Computed values

cubic Ra₂PmPtO₆ [Fm3̄m] by DFT-r2SCAN -> energy above hull (E_hull) 0.0 meV/atom, DOS(EF) 0.57 per eV per atom, Sommerfeld parameter γ from the bare DOS at EF 13.4 mJ/(mol K²), volumetric mass density 9.37 g/cc, total magnetic moment μ_tot excluding 4f electrons 1 μB per formula unit
Nb3B2 [P4/mbm] by PBEsol+DMFT -> Sommerfeld coefficient γ 3.240 mJ/(mol K²)
orthorhombic Y₄MgGe₄ [Pnma] by DFT-r2SCAN -> energy above hull (E_hull) 3 meV/atom, cohesive energy of the solid 4.67 eV per atom, DOS(EF) 0.47 per eV per atom, Sommerfeld parameter γ from the bare DOS at EF 9.90 mJ/(mol K²), volumetric mass density 5.45 g/cc
sodalite-type Li₄Be₃(PO₄)₃Cl by DFT-r2SCAN -> phonon entropy Sph(50 K) 12 J/(mol K), phonon entropy Sph(100 K) 55 J/(mol K), phonon entropy Sph(200 K) 177 J/(mol K), phonon entropy Sph(298 K) 297 J/(mol K), phonon entropy Sph(600 K) 593 J/(mol K), phonon entropy Sph(1000 K) 858 J/(mol K)
HoPd2Ge2 [I4/mmm] by DFT-r2SCAN -> energy above hull (E_hull) 0.0 meV/atom, DOS(EF) 0.46 per eV per atom, Sommerfeld parameter γ from the bare DOS at EF 5.40 mJ/(mol K²), volumetric mass density 9.65 g/cc
rhombohedral BaSrNF [R3m] by DFT-PBEsol -> S at 298.15 K 134.20 J/(mol K)
orthorhombic TiVCr [Amm2] by DFT-r2SCAN -> energy above hull (E_hull) 83 meV/atom, cohesive energy of the solid 4.21 eV per atom, DOS(EF) 1.24 per eV per atom, Sommerfeld parameter γ from the bare DOS at EF 8.79 mJ/(mol K²), volumetric mass density 5.93 g/cc
monoclinic La₇CoPt₄ [Cm] by DFT-r2SCAN -> energy above hull (E_hull) 57 meV/atom, cohesive energy of the solid 5.43 eV per atom, DOS(EF) 0.71 per eV per atom, Sommerfeld parameter γ from the bare DOS at EF 20.0 mJ/(mol K²), volumetric mass density 8.71 g/cc, formation energy with SOC -0.819 eV per atom
tetragonal RuPd₃Pt₄ [I4/mmm] by DFT-r2SCAN -> energy above hull (E_hull) 35 meV/atom, cohesive energy of the solid 5.17 eV per atom, DOS(EF) 1.34 per eV per atom, Sommerfeld parameter γ from the bare DOS at EF 25.36 mJ/(mol K²), volumetric mass density 16.61 g/cc, formation energy with SOC -0.007 eV per atom
Ir4Co5 [I4/mmm] by PBEsol+DMFT -> Sommerfeld coefficient γ 51.147 mJ/(mol K²)
rhombohedral LaFeCo₂ [R3̄m] by DFT-r2SCAN -> energy above hull (E_hull) 171 meV/atom, cohesive energy of the solid 4.49 eV per atom, DOS(EF) 0.60 per eV per atom, Sommerfeld parameter γ from the bare DOS at EF 5.64 mJ/(mol K²), volumetric mass density 7.06 g/cc
tetragonal V₈N [P4₂/mnm], (1 0 0) face, 4.3 Å thick layer by PBEsol+DMFT -> Sommerfeld coefficient γ 53.775 mJ/(mol K²)
pyrite-type ruthenium dioxide (RuO2) by PBEsol+DMFT -> Sommerfeld coefficient γ 9.489 mJ/(mol K²) [experiment: RuO2 (P42/mnm): Sommerfeld coefficient = 5.13 mJ/(mol K²) (from 1.1 to 10 K, from the heat capacity, on a single crystal)]
rhombohedral Rb₂SrCr₃H₁₂ [R3̄m] by DFT-r2SCAN -> energy above hull (E_hull) 24 meV/atom, cohesive energy of the solid 2.57 eV per atom, DOS(EF) 0.07 per eV per atom, Sommerfeld parameter γ from the bare DOS at EF 2.9 mJ/(mol K²), volumetric mass density 3.10 g/cc
orthorhombic V₉Fe₄B₂ [Cmmm], double counting: fixed, bands: r2scan, kelvin: 600 by r2SCAN+DMFT at 600 K with a fixed double counting -> share of the density of states projected onto magnetic ions at the poorer gap edge in dynamical mean-field theory (0 if there is no gap or a wide band sets it) 0.00 %, electronic heat capacity coefficient by DMFT 72 mJ/(mol K²)
monoclinic CoPt [Cm] by DFT-r2SCAN -> energy above hull (E_hull) 49 meV/atom, cohesive energy of the solid 5.29 eV per atom, DOS(EF) 0.71 per eV per atom, Sommerfeld parameter γ from the bare DOS at EF 3.34 mJ/(mol K²), volumetric mass density 15.83 g/cc, formation energy with SOC -0.078 eV per atom [experiment: CoPt (P4/mmm): density = 15.5 g/cm³, formation enthalpy = -25 kJ/mol (thermochemical compilation)]
MnGa2 [P4/mmm] by r2SCAN, harmonic, at constant volume -> lattice specific heat at 298 K in the harmonic approximation (r2SCAN) 71.1 J/(mol K)
orthorhombic ZrNbAs [Pmmn] by DFT-r2SCAN -> energy above hull (E_hull) 61 meV/atom, cohesive energy of the solid 5.93 eV per atom, DOS(EF) 0.52 per eV per atom, Sommerfeld parameter γ from the bare DOS at EF 3.66 mJ/(mol K²), volumetric mass density 7.80 g/cc
HfSeS [P21/m] by r2SCAN+rVV10 -> Cv(50 K) 21.6 J/(mol K), Cv(100 K) 45.0 J/(mol K), Cv(200 K) 64.2 J/(mol K), Cv(298 K) 69.6 J/(mol K), Cv(600 K) 73.5 J/(mol K), Cv(1000 K) 74.4 J/(mol K)
tetragonal ScAlIr₂ [P4/mmm] by PET-OMAD-S (machine-learned potential) -> mean linear expansion coefficient α at 300 K 7.658 ppm/°C, Grüneisen constant γ at 300 K 1.792, Cp at 300 K 91.96 J/(mol K), S at 298.15 K 114.80 J/(mol K)
monoclinic Cu₅Sn [C2/m] by DFT-r2SCAN -> energy above hull (E_hull) 48 meV/atom, cohesive energy of the solid 3.74 eV per atom, DOS(EF) 0.28 per eV per atom, Sommerfeld parameter γ from the bare DOS at EF 4.02 mJ/(mol K²), volumetric mass density 9.19 g/cc, formation energy with SOC 0.049 eV per atom
cubic VSi [P2₁3] by PBEsol+DMFT -> Sommerfeld coefficient γ 2.776 mJ/(mol K²)
spinel Co3Se4 [Fd-3m] by PBEsol+DMFT -> Sommerfeld coefficient γ 17.927 mJ/(mol K²)
rhombohedral Ti₃C₂H [R3m] by PBEsol+DMFT at 600 K with a fixed double counting -> share of the density of states projected onto magnetic ions at the poorer gap edge in dynamical mean-field theory (0 if there is no gap or a wide band sets it) 0.00 %, electronic heat capacity coefficient by DMFT 6.54 mJ/(mol K²)